Simulation summary

When WZrTa<sub>2</sub>Ge<sub>2</sub> in I4mm is calculated with r²SCAN, the formation energy per atom is -0.24 eV atom⁻¹.
We ran r²SCAN on Sr<sub>2</sub>AuGa<sub>3</sub>Al<sub>4</sub> in P-4m2 and found that its elastic shear modulus is 35.4 GPa, its Young's modulus (Y) is 90.0 GPa, its lateral contraction ratio ν is 0.27, its D<sub>calc</sub> is 5.44 g cm⁻³, its B is 65.1 GPa and its universal anisotropy index A^U is 0.04.
When NaMgBr3 in Pnma is calculated with r²SCAN, the computed energy gap is 4.52 eV.
When the (101) surface plane of tetragonal lutetium pyrogermanate (O termination above O, from the bulk band edges) is calculated with r²SCAN, the surface EA is 3.37 eV.
When ZnSc<sub>2</sub>S<sub>4</sub> in Pnma is calculated with G0W0 with spin-orbit coupling, the computed energy gap is 3.16 eV. In experiments on ZnSc2S4 (Fd-3m), the band gap is 2.07 eV (powder, diffuse reflectance).
We ran HSE06 on Na2PtO2 in Immm and found that its computed smallest direct gap is 3.26 eV, its computed band gap in the presence of spin-orbit coupling is 2.99 eV and its computed direct gap E<sub>g</sub>,dir with spin-orbit coupling included is 3.14 eV.
We ran r2SCAN+U on Yb2Co(SO4)2(TeO3)2 in P-1 and found that its ΔE<sub>hull</sub> is 0.0 meV/atom, its D<sub>calc</sub> is 5.27 g cm⁻³ and its ΔE<sub>f</sub> with SOC is -2.027 eV atom⁻¹.
When Mg3Cu2Al7 in R-3m is calculated with r²SCAN, the imaginary part of the interband dielectric function at 0.5 eV is 124, the imaginary part of the interband dielectric function at 0.75 eV is 80, the imaginary part of the interband dielectric function at 1 eV is 60, the imaginary part of the interband dielectric function at 1.25 eV is 61, the imaginary part of the interband dielectric function at 1.5 eV is 54 and the imaginary part of the interband dielectric function at 2 eV is 32.
We ran r2SCAN+rVV10 on Na<sub>2</sub>CaMgSb<sub>2</sub> in Pmc2<sub>1</sub> and found that its ΔE<sub>hull</sub> is 0.0 meV/atom, its cohesive energy E<sub>c</sub> is 2.81 eV atom⁻¹, its D<sub>calc</sub> is 3.55 g cm⁻³ and its ΔE<sub>f</sub> with SOC is -0.828 eV atom⁻¹.
We ran r²SCAN on the Sr 3d XPS peak of SrAl<sub>2</sub>Ge<sub>2</sub> in P-3m1 (reference: strontium, in space group 225) and found that its binding energy relative to the Fermi level is 133.52 eV, its shift in binding energy is -0.68 eV, its initial-state BE shift is -1.12 eV and its core-level shift due to final-state effects is 0.44 eV.
We ran r²SCAN on SmCr<sub>2</sub>B<sub>6</sub> in Immm and found that its zz component of the Cr electric-field-gradient tensor in its principal axis system is 3.88 ×10²¹ V/m², its EFG asymmetry parameter η at the Cr site is 0.45, its unsigned quadrupole coupling constant (QCC) of Cr is 14.1 MHz and its highest-frequency Cr NQR line is 7.26 MHz.
We ran HSE06 on N on O's site in LuBiO3 in C2/c (site 8f at 0.08 0.17 0.08) and found that its (3+/2+) level relative to the valence band maximum is 1.19 eV, its (3+/2+) level's depth below the conduction band minimum is 2.91 eV, its (0/-) level relative to the valence band maximum is 1.67 eV and its (0/-) level's depth below the conduction band minimum is 2.43 eV.
When NaMn3(CO3)4 in R32 is calculated with r2SCAN+U, the worst-axis resistivity scaling figure of merit ρ<sub>0</sub> × λ is 87.9 ×10⁻¹⁶ Ω m² and the transport spin polarization is 100 %.
When neutral V<sub>O</sub> (2-fold site) in lead titanate in P2<sub>1</sub>/m (vs. pure elements, 30 atoms/cell) is calculated with BEEF-vdW (remark: doubtful: it includes the strain energy of another functional's geometry), the ΔE<sub>f</sub> is 4.48 eV.
We ran r²SCAN on orthorhombic zinc silicon nitride in Pna2<sub>1</sub> and found that its elastic modulus c<sub>44</sub> is 120 GPa, its elastic modulus c<sub>55</sub> is 102 GPa and its elastic modulus c<sub>66</sub> is 134 GPa.
When L12 Co<sub>3</sub>Pt (elements: metals) is calculated with r²SCAN, the lowest E<sub>f</sub> (antisite pair) is 0.63 eV.
When MgMnSbO<sub>6</sub> in P-31c (600 K) is calculated with r2SCAN+U, the phonon frequency below which 50% of the heat is carried for a grain size of 100 nm is 92 cm-1 and the phonon frequency below which 90% of the heat is carried for a grain size of 100 nm is 246 cm-1.
We ran r²SCAN on ordered Mo<sub>0.5</sub>W<sub>0.5</sub>TiSi<sub>2</sub> in Pmm2 and found that its formation energy per atom is -0.29 eV atom⁻¹.
When PrCu2Sn2 intermetallic in P4/nmm, #129 is calculated with r²SCAN, the R(450 nm) is 54 %, the R(550 nm) is 55 %, the R(633 nm) is 54 % and the R(650 nm) is 53 %.
We ran r²SCAN on La4Zn3Si in P4/mmm and found that its unscreened Drude plasma energy is 2.69 eV, its smallest principal Drude plasma energy ħω_p is 2.40 eV, its lowest bulk plasmon energy is 11.93 eV, its plasmonic figure of merit −ε′/ε″ at 633 nm is 0.15, its percentage of solar radiation absorbed by an opaque slab is 39 % and its visible transmittance T<sub>vis</sub> at a film thickness of 10 nm is 22 %.
We ran MACE-MPA-0+D3(BJ) (machine-learned potential) on Al<sub>2</sub>PbBr<sub>6</sub> in R3 and found that its formation energy per atom is -1.16 eV atom⁻¹.
When zinc-blende GeSi in F-43m is calculated with r²SCAN, the mean static relative permittivity ε<sub>s</sub> is 13.0, the mean polar phonon frequency is 51 meV and the average phonon energy is 33 meV.
When the (010) surface plane of LaCoC in P2<sub>1</sub>/c (t<sub>film</sub> = 9.4 Å) is calculated with r²SCAN, the computed energy gap is 0.00 eV.
When Ca<sub>2</sub>CuAlO<sub>5</sub> in Ima2 (300 K) is calculated with r²SCAN, the median mean free path Λ of thermal energy carriers is 23 nm, the median v<sub>g</sub> of heat-carrying phonons is 3.9 km s⁻¹ and the thermal-conductivity-weighted median phonon lifetime is 5.3 ps.
We ran r²SCAN on YNiAl in P-62m and found that its wavelength at the reflectance minimum is 740 nm and its dip reflectance is 48 %.
We ran r²SCAN on La<sub>4</sub>AuO<sub>7</sub> in C2/m and found that its PDOS(E<sub>F</sub>) of lanthanum 5d orbitals per eV per atom of La is 0.003, its PDOS(E<sub>F</sub>) of lanthanum 4f orbitals per eV per atom of La is 0.002, its PDOS(E<sub>F</sub>) of gold 5d orbitals per eV per atom of Au is 0.19 and its PDOS(E<sub>F</sub>) of oxygen 2p orbitals per eV per atom of O is 0.029.
We ran r²SCAN on TiTa<sub>6</sub>Nb<sub>2</sub> in P-3m1 and found that its cell volume per atom is 17.9 A^3/atom.
When La<sub>2</sub>Zn<sub>3</sub>GaGe<sub>4</sub> in P-4m2 is calculated with r²SCAN, the 5d orbital population per La atom (occupied states) is 2.1, the centroid of the occupied La 5d PDOS (E<sub>F</sub> = 0) is -3.38 eV, the 4f orbital population per La atom (occupied states) is 0.2, the centroid of the occupied La 4f PDOS (E<sub>F</sub> = 0) is -1.66 eV, the 3d orbital population per Zn atom (occupied states) is 9.9 and the centroid of the occupied Zn 3d PDOS (E<sub>F</sub> = 0) is -8.14 eV.
When Ra<sub>3</sub>Mo<sub>2</sub>O<sub>9</sub> in R-3m is calculated with r2SCAN+U, of the electrons alone, at long wavelengths, the optical anisotropy Δn is 0.169 and the optical refractive index is 2.186.
When MgCoSiO<sub>4</sub> in Pnma is calculated with r2SCAN+U, the Mg a-axis RMS displacement at 298 K is 0.068 Å, the Mg rms displacement from equilibrium along b, ⟨u_b²⟩^(1/2), at 298 K is 0.075 Å, the rms thermal displacement of Mg atoms parallel to c at 298 K is 0.074 Å, the Co a-axis RMS displacement at 298 K is 0.079 Å, the Co rms displacement from equilibrium along b, ⟨u_b²⟩^(1/2), at 298 K is 0.068 Å and the rms thermal displacement of Co atoms parallel to c at 298 K is 0.064 Å.
We ran r2SCAN with HSE06 band edges on N<sub>O</sub> in Sc(TeO<sub>3</sub>)F in Pnna (8e site at (0.05, 0.16, 0.35), most favorable growth conditions for the defect) and found that its formation energy with the Fermi level at midgap is 3.19 eV.
We ran r2SCAN+rVV10 on amorphous titanium aluminum tantalum oxide (Al/(Ti+Al+Ta) = 0.29, Ta/(Ti+Al+Ta) = 0.12) (remark: a learned potential made the glass; this method failed its lab check; its conductivities tend to be low) and found that its harmonic (Allen-Feldman) thermal conductivity at 100 K is 0.466 W/m·K, its harmonic (Allen-Feldman) thermal conductivity at 150 K is 0.700 W/m·K, its harmonic (Allen-Feldman) thermal conductivity at 200 K is 0.876 W/m·K, its harmonic (Allen-Feldman) thermal conductivity at 250 K is 1.01 W/m·K, its harmonic (Allen-Feldman) thermal conductivity at 400 K is 1.22 W/m·K and its harmonic (Allen-Feldman) thermal conductivity at 500 K is 1.29 W/m·K.